[DFT-r2SCAN] CuGaSnS4 (Imma, orthorhombic): net magnetic moment μ = 0.00 μB per atom
[DFT-PBEsol] rock-salt NbC: bulk modulus K = 322 GPa; vs lab value: bulk modulus = 311 GPa (NaCl type)
[r2SCAN+rVV10] YAgTe2 (P-421m): shear modulus = 23 GPa, tensile modulus = 59 GPa
[DFT-r2SCAN] YPd2In (P63/mmc, hexagonal): hyperbolic bandwidth = 0.00 eV, metric chroma (C*) = 18, CIE 1976 lightness (L*) = 72, a* value = 9, CIE b* = 15, minimum plasma energy over polarizations = 3.67 eV
[vdW-DF3-opt2] Hf2NbTe2 (I4/mmm): exfoliation energy = 29.9 meV/Å^2
[r2SCAN+U] BaMn3O4 (Pmn21, orthorhombic): V/N = 15.4 Å3/atom
[DFT-r2SCAN] MgMo2Pt (F-43m, cubic): heat of formation = -0.01 eV per atom
[r2SCAN+U] AgMoF8 (P63, hexagonal): crystallographic density Dx = 3.42 g/cm^3, signed distance to the hull of all other phases (positive above) = 98 meV per atom
[DFT-HSE06] Si2O(PO4)2 (C2/m, monoclinic): computed minimum direct band gap = 7.73 eV
[DFT-PBEsol] TiTaAl2 (P4/mmm) (remark: without LO-TO splitting): ω_max(Γ) = 311 cm^-1
[r2SCAN+rVV10] SbTeI (Pnma) (remark: without LO-TO splitting): ω_max(Γ) = 177 cm^-1
[DFT-HSE06] HfTeSe (P3m1): computed minimum direct band gap = 1.37 eV
[DFT-HSE06] CsVBr3 (P63/mmc, hexagonal): maximum local magnetic moment = 2.56 μ_B, Js = 0.00 T, energy of the lowest non-ferromagnetic order relative to the ferromagnetic state = -82 meV per magnetic atom; vs lab value: ordered moment = 1.87 μB (for V, neutron diffraction)
[DFT-r2SCAN] AgCd2FeTe4 (Cm, monoclinic): net magnetic moment μ = 0.55 μB per atom
[DFT-r2SCAN] SrBr2 (P-3m1): heat of formation = -2.38 eV per atom; vs lab value: SrBr2 (P4/n): formation enthalpy = -717.6 kJ/mol (298 K)
[DFT-r2SCAN] Li2Si2O5 (I222, orthorhombic): bulk modulus K = 95 GPa
[r2SCAN+rVV10] NeTl2Ca3O4 (R-3m, rhombohedral): V/N = 17.6 Å3/atom
[DFT-r2SCAN] BaReO3Cl3 (P21, monoclinic): crystallographic density Dx = 4.39 g/cm^3, signed distance to the hull of all other phases (positive above) = 34 meV per atom, E_coh = 4.74 eV per atom
[r2SCAN+rVV10] RbBr5 (P4bm): signed distance to the hull of all other phases (positive above) = 15 meV per atom
[DFT-r2SCAN] KCuThS3 (Cmcm, orthorhombic): energy change ΔE on giving off solid S = 1.48 eV per atom, mass of sulfur liberated in step 1 relative to initial sample mass = 3.7 %
[DFT-r2SCAN] ScCrB4 (Cmmm, orthorhombic): heat of formation = -0.73 eV per atom
[DFT-PBEsol] SiSn (Amm2), (010) surface, 8.4 Å film, hydrogen-capped: γ (relative to bulk and molecular H2) = 0.365 J m-2
[DFT-PBEsol] IrCu (Pmmn, orthorhombic): bulk modulus K = 246 GPa
[PBE0] ilmenite MgSnO3: net magnetic moment μ = 0.00 μB per atom
[DFT-r2SCAN] fcc Ca, -4.5% biaxial strain in the (001) plane: V/N = 41.3 Å3/atom; vs lab value: unstrained Ca (Fm-3m): volume = 43.93 Å³/atom (298 K, diffraction)
[r2SCAN+D4] (N2S3)(AsF6)2 (C2, monoclinic): net magnetic moment μ = 0.00 μB per atom
[GW (G0W0 from r2SCAN)] Ba2YTaO6 (Fm-3m): computed electronic band gap = 5.53 eV; vs lab value: band gap = 4.6 eV (powder, diffuse reflectance)
[DFT (LDA)] fluorite-type SrCl2 (Fm-3m, cubic): electron effective mass m* = 0.37 m_0
[DFT-PBE] TlAlF4 (I-42m): crystallographic density Dx = 4.02 g/cm^3, signed distance to the hull of all other phases (positive above) = 45 meV per atom, E_coh = 4.61 eV per atom; vs lab value: TlAlF4 (phase not stated): density = 6.1 g/cm³
[DFT-r2SCAN] LaMg2Ge2 (P-3m1, trigonal) (remark: without LO-TO splitting): ω_max(Γ) = 243 cm^-1
[DFT-HSE06] BiInTe3 (R3m, rhombohedral): computed minimum direct band gap = 1.23 eV
[DFT-r2SCAN] Sc7Zr3Si6 (Amm2, orthorhombic): computed electronic band gap = 0.00 eV